Computed values

Q: What does r²SCAN give for the Sc-Mg-Pd compound ScMg8Pd6 (space group #148)?
A: The formation energy is -0.57 eV per atom.

Q: What does r²SCAN give for the Y-Ag compound Y3Ag (space group #123)?
A: The formation energy is -0.12 eV per atom.

Q: What does PET-OMAD-S (machine-learned potential) give for W3Mo3Al2 (space group R32)?
A: The formation energy is -0.14 eV per atom.

Task: estimate the r²SCAN+rVV10 result for the silver indium telluride AgIn5Te8 (space group #111).
Answer: formation energy -0.40 eV per atom
In the lab, it shows a formation enthalpy of -507.1 kJ/mol (powder, 298 K, solid-state EMF at 420-489 K).